DFT results

Calculations on wurtzite GaSb (P63mc) with PET-OMAD-S (machine-learned potential) yield a mean atomic volume of 28.5 Å³ per atom. With DFT (PBE), we obtain for α-Sn (Fd3̄m) a mean atomic volume of 36.9 Å³ per atom. In experiments on it, the volume is 34.19 Å³/atom (diffraction). Calculations on Eu1 O6 Ta2 (C2/m) with DFT (PBE) yield a mean atomic volume of 14.8 Å³ per atom. As measured, Eu1 O6 Ta2 (Pmmm) has a volume of 13.02 Å³/atom (diffraction). Calculations on B1 CsF with DFT (PBE) yield a mean atomic volume of 28.5 Å³ per atom. Experiment gives CsF (Fm-3m) a volume of 27.11 Å³/atom (diffraction). With DFT (PBE), we obtain for Nb3Se2S4 (P-6m2) a mean atomic volume of 23.0 Å³ per atom. With r2SCAN+rVV10, we obtain for Cd3 Mn1 Te4 (I4̄2m) a mean atomic volume of 33.7 Å³ per atom. Calculations on calcite-type MgCO₃ (9 GPa) with DFT (PBEsol) yield a mean atomic volume of 8.7 Å³ per atom. Experimentally, MgCO3 (R-3c) at ambient pressure has a volume of 9.29 Å³/atom (diffraction). With r2SCAN+rVV10, we obtain for Ga1 N1 Th1 (P4/nmm) a mean atomic volume of 21.9 Å³ per atom. Calculations on Ti2Ga (P63/mmc) (-4.5% biaxial strain in the (0001) plane) with MACE-MPA-0 (machine-learned potential) yield a mean atomic volume of 15.2 Å³ per atom. As measured, unstrained Ti2Ga (P63/mmc) has a volume of 16.15 Å³/atom (diffraction). With DFT (PBEsol), we obtain for Al5 Nb1 Ta1 Ti1 (P4/mmm) a mean atomic volume of 15.9 Å³ per atom. With r2SCAN+rVV10, we obtain for H6 Lu1 Th2 (I4/mmm) a mean atomic volume of 12.4 Å³ per atom. Calculations on ε-Fe (+3% [112̄0] uniaxial strain) with EAM (force field) yield a mean atomic volume of 12.4 Å³ per atom. Experimentally, unstrained Fe (Im-3m) has a volume of 11.70 Å³/atom (8 K, diffraction). Calculations on LiCaSb (P4/nmm) with DFT (PBE) yield a mean atomic volume of 25.2 Å³ per atom. Calculations on Ca1 F6 Si1 (Fm3̄m) with DFT-LDA yield a mean atomic volume of 14.5 Å³ per atom. With r2SCAN+rVV10, we obtain for Rb1 S4 Sn1 (P2₁/c) a mean atomic volume of 27.9 Å³ per atom. Calculations on α-V₂O₅ with DFT (r2SCAN) yield a mean atomic volume of 12.7 Å³ per atom. In experiments on V2O5 (Pmmn), the volume is 12.80 Å³/atom (292 K, diffraction).